compound; space group; case; experiment; functional; volume [Å³/atom]
Pt₉Ta₂Sc; P4/mmm; -; -; r2SCAN; 16
SnAlSrH; P3m1; -; -; PBEsol; 21
vanadium; Fddd; -; V (Im-3m): volume 13.83 Å³/atom (298 K, diffraction); SevenNet-l3i5 (machine-learned potential); 13
cubic BiAuCa; -; -; volume 26.80 Å³/atom (diffraction); r2SCAN+rVV10; 27
ZnBeTe2; I-42d; -; -; HSE06+D3; 24
MgIn5Sn4; P4/mmm; -; -; r2SCAN; 26
MgBa₃O₄; Cmmm; -; -; PBEsol+D3; 18
Ir₅Rh₂La₂; R3̄m; -; -; r2SCAN; 18
Sc4AuAg2Cd; R-3m; -; -; r2SCAN; 20
C₁₈H₁₂O₆Si; P1̄; -; -; r2SCAN+rVV10; 10
CuCaBaF₆; Imma; -; -; r2SCAN; 15
PtNbSi₂; P4/nmm; -; -; HSE12s; 15
La₈SiGe₇; Cm; -; -; r2SCAN; 27
stannous fluoroborate; C2/m; -; -; r2SCAN+rVV10; 12
CdGaAsS; R3m; -; -; r2SCAN; 24
C15 Co₂Nb; -; -; volume 12.95 Å³/atom (diffraction); r2SCAN; 13
AgPd₂Y₈; C2/m; -; -; r2SCAN; 27
Al₄Ga₃MnO₁₂; P1̄; -; -; r2SCAN+U; 9
MgAl10O16; R3m; -1.6% uniaxial strain along [1-100]; -; rigid-ion Morse (force field); 9
CdCs₂S₂; Ibam; (010) plane strained biaxially by +0.8%; -; MACE-MPA-0 (machine-learned potential); 36
Mo₂Nb₃TaC₃; P3m1; -; -; r2SCAN; 13
Ca2Ge2Sb; P4/mbm; -; -; r2SCAN+rVV10; 25
neptunium tetrabromide; I4₁/amd; -; -; SevenNet-0 (machine-learned potential); 33
Tc₂CaBa₃N₆; P3̄m1; -; -; r2SCAN; 20